1. BaFeH8 (P4/nmm): DFT (r2SCAN) formation energy -0.24 eV/atom
2. Na₂NiMn₄Cl₁₃ (#12): r2SCAN+U formation energy -1.53 eV/atom
3. RaIn₂Sb₂ (#187): r2SCAN+rVV10 formation energy -0.59 eV/atom
4. NdCdOBr3 (R-3m): r2SCAN+rVV10 formation energy -2.09 eV/atom
5. YbLuCuSe₃ (#63): r2SCAN+rVV10 formation energy -1.68 eV/atom
6. In2ZrBr6 (P4/mnc): DFT (PBE) formation energy -1.12 eV/atom
7. TiRuO₄ (#14): r2SCAN+U formation energy -2.26 eV/atom
8. Hg₂AlSBr₂ (#12): r2SCAN+rVV10 formation energy -0.77 eV/atom
9. Cs2NaSbF6 (P4/nmm): r2SCAN+rVV10 formation energy -2.86 eV/atom
10. Na2SrSnI6 (P21/m): DFT (r2SCAN) formation energy -1.31 eV/atom
11. gold cyanide (#160): r2SCAN+D4 formation energy 0.42 eV/atom
12. bulk Janus 3R-MoSSe, 2D sheet, 1 ML: PBE+D3(BJ) formation energy -0.74 eV/atom
13. Li₂CaPt₂ (#139): DFT (r2SCAN) formation energy -0.60 eV/atom
14. Na₃Ga₅S₆ (#12): DFT (r2SCAN) formation energy -0.92 eV/atom
15. indium antimonide (#166): r2SCAN+rVV10 formation energy -0.13 eV/atom [experimental value: InSb (F-43m): formation enthalpy = -7.44 kcal/mol (298 K)]
16. ordered In₀.₂₅Ga₀.₇₅Se (#6): r2SCAN+rVV10 formation energy -0.66 eV/atom
17. Hg₃WO₆ (#136), spin polarization neglected: DFT (r2SCAN) formation energy -1.09 eV/atom
18. Tl₂Cu₈S₇ (#119): r2SCAN+rVV10 formation energy -0.32 eV/atom
19. Ti₃VO₈ (#65): DFT (r2SCAN) formation energy -3.12 eV/atom
20. U₂Ta₃Si₄ (#14): DFT (PBE) formation energy -0.52 eV/atom
21. CuZnTe₂ (#26): DFT (PBE) formation energy -0.21 eV/atom
22. Li₃In₂ (#166): SevenNet-0 (machine-learned potential) formation energy -0.29 eV/atom [experimental value: formation enthalpy = -130.5 kJ/mol (298 K, solution calorimetry in liquid tin)]
23. MoMn (#221): DFT (PBE) formation energy 0.16 eV/atom
24. rock-salt lead selenide: r2SCAN+rVV10 formation energy -0.67 eV/atom [experimental value: formation enthalpy = -103 kJ/mol (cubic)]